When Th5GeSb4 (space group I4/m) is calculated with r2SCAN+rVV10, the distance to the convex hull is 9 meV/atom, the cohesive energy per atom is 5.76 eV/atom, the density of states at the Fermi energy is 0.65 per eV per atom, the γ_bare is 15.4 mJ/(mol K²), the ρ is 9.14 g/cm^3 and the formation energy per atom including spin-orbit coupling is -1.068 eV/atom.

When Cu4TiTe4 (space group I-42m, no. 121) is calculated with r2SCAN, quasi-harmonic to first order, at constant pressure, with the electrons' part, if any, the r2SCAN isobaric heat capacity at 300 K is 218.7 J/(mol K).

We ran r2SCAN on δ′-Ti2N (space group I41/amd) and found that its heat capacity per unit mass at 300 K is 0.535 kJ/(kg K) and its electronic contribution to the heat capacity is 0.9 J/(mol K).

We ran PBEsol+DMFT on LaRhGa (space group P4/nmm, no. 129) and found that its γ is 5.472 mJ/(mol K²).

We ran a learned potential, harmonic, at constant volume, without any electrons' part, on a structure that the potential relaxed and DFT didn't on Mn3SiC (space group Cmcm, no. 63) and found that its harmonic heat capacity at 298 K by a learned potential is 101.5 J/(mol K).

When EuSn2P2 (space group R-3m, no. 166) is calculated with r2SCAN+rVV10, the distance to the convex hull is 0.0 meV/atom, the cohesive energy per atom is 3.93 eV/atom, the density of states at the Fermi energy is 0.11 per eV per atom, the γ_bare is 1.30 mJ/(mol K²), the ρ is 6.03 g/cm^3 and the formation energy per atom including spin-orbit coupling is -0.645 eV/atom.

When NiAu4Ag (space group P4/mmm, no. 123) is calculated with PBEsol+DMFT, the γ is 9.270 mJ/(mol K²).

We ran r2SCAN on YOS (space group Cmce, no. 64) and found that its vibrational entropy at 50 K is 4.2 J/(mol K), its vibrational entropy at 100 K is 17.7 J/(mol K), its vibrational entropy at 200 K is 46.8 J/(mol K), its vibrational entropy at 298 K is 70.2 J/(mol K), its vibrational entropy at 600 K is 117.9 J/(mol K) and its vibrational entropy at 1000 K is 155.1 J/(mol K).

We ran a learned potential, harmonic, at constant volume, without any electrons' part, on a structure that the potential relaxed and DFT didn't on Ba2S3 (space group I41md, no. 109) and found that its harmonic heat capacity at 298 K by a learned potential is 117.0 J/(mol K).

When Ti3PdC (space group C2/m, no. 12) is calculated with r2SCAN, the distance to the convex hull is 58 meV/atom, the cohesive energy per atom is 5.79 eV/atom, the density of states at the Fermi energy is 0.75 per eV per atom, the γ_bare is 8.90 mJ/(mol K²) and the ρ is 6.18 g/cm^3.

We ran r2SCAN on amorphous Fe60Ti19B14Si7 (remark: a learned potential made the glass) and found that its vibrational entropy at 300 K is 3.13 k_B per atom and its ZPVE is 46.5 meV/atom.

We ran r2SCAN on Ti5GaSb2 (space group I4/mcm, no. 140) and found that its constant-volume heat capacity at 50 K is 40.0 J/(mol K), its constant-volume heat capacity at 100 K is 110.4 J/(mol K), its constant-volume heat capacity at 200 K is 168.8 J/(mol K), its constant-volume heat capacity at 298 K is 184.8 J/(mol K), its constant-volume heat capacity at 600 K is 196.0 J/(mol K) and its constant-volume heat capacity at 1000 K is 198.4 J/(mol K).

We ran r2SCAN on Bi3ScO6 (space group R-3, no. 148) and found that its constant-volume heat capacity at 50 K is 58 J/(mol K), its constant-volume heat capacity at 100 K is 114 J/(mol K), its constant-volume heat capacity at 200 K is 182 J/(mol K), its constant-volume heat capacity at 298 K is 212 J/(mol K), its constant-volume heat capacity at 600 K is 239 J/(mol K) and its constant-volume heat capacity at 1000 K is 245 J/(mol K).

When Ta6PtSn (space group Pm-3, no. 200) is calculated with r2SCAN, the distance to the convex hull is 58 meV/atom, the cohesive energy per atom is 7.30 eV/atom, the density of states at the Fermi energy is 1.26 per eV per atom, the γ_bare is 23.84 mJ/(mol K²), the ρ is 16.25 g/cm^3 and the formation energy per atom including spin-orbit coupling is -0.239 eV/atom.

We ran r2SCAN on amorphous W76P24 (remark: a learned potential made the glass) and found that its vibrational entropy at 300 K is 4.03 k_B per atom and its ZPVE is 34.3 meV/atom.

We ran r2SCAN on TaRhZn (space group P63/mmc) and found that its distance to the convex hull is 89 meV/atom, its cohesive energy per atom is 5.35 eV/atom, its density of states at the Fermi energy is 0.63 per eV per atom, its γ_bare is 4.44 mJ/(mol K²), its ρ is 13.06 g/cm^3 and its formation energy per atom including spin-orbit coupling is -0.395 eV/atom.

When Lu2ReB6 (space group Pbam, no. 55) is calculated with r2SCAN, the distance to the convex hull is 0.0 meV/atom, the cohesive energy per atom is 6.67 eV/atom, the density of states at the Fermi energy is 0.19 per eV per atom, the γ_bare is 3.96 mJ/(mol K²), the ρ is 10.79 g/cm^3 and the formation energy per atom including spin-orbit coupling is -0.742 eV/atom.

In the lab, Sr2Bi (I4/mmm) shows a volume of 36.98 Å³/atom (diffraction) and a density of 5.75 g/cm³ (La2Sb type, X-ray diffraction). When Sr2Bi (space group I4/mmm, no. 139) is calculated with r2SCAN+rVV10, the mean atomic volume V_at (T = 300 K) is 39.40 Å^3/atom, the ρ(300 K) is 5.40 g/cm^3, the bulk modulus without zero-point or thermal effects is 28 GPa, the bulk modulus at 0 K is 27 GPa, the bulk modulus at 300 K is 26 GPa and the C_p(300 K) is 76.2 J/(mol K).

We ran PBEsol+DMFT on Co3AgPt2Sb6 (space group R-3) and found that its γ is 23.68 mJ/(mol K²).

When Zr2Ru3Si (space group R-3m, no. 166) is calculated with PBEsol+DMFT, the γ is 14.508 mJ/(mol K²).

When ScWB2 (space group P2/c) is calculated with r2SCAN, the distance to the convex hull is 103 meV/atom, the cohesive energy per atom is 6.67 eV/atom, the density of states at the Fermi energy is 0.30 per eV per atom, the γ_bare is 2.84 mJ/(mol K²), the ρ is 9.29 g/cm^3 and the formation energy per atom including spin-orbit coupling is -0.565 eV/atom.

When Fe5BGe2 (space group I4/mcm, no. 140) (biaxially strained by +2% in the (100) plane) is calculated with PBEsol+DMFT, the γ is 86.00 mJ/(mol K²).

We ran PBEsol+DMFT on ZrHfRu2 (space group P4/mmm, no. 123) and found that its γ is 2.396 mJ/(mol K²).

When SrTi4(PO4)6 (space group R-3, no. 148) is calculated with r2SCAN, the constant-volume heat capacity at 50 K is 77 J/(mol K), the constant-volume heat capacity at 100 K is 217 J/(mol K), the constant-volume heat capacity at 200 K is 430 J/(mol K), the constant-volume heat capacity at 298 K is 564 J/(mol K), the constant-volume heat capacity at 600 K is 752 J/(mol K) and the constant-volume heat capacity at 1000 K is 822 J/(mol K).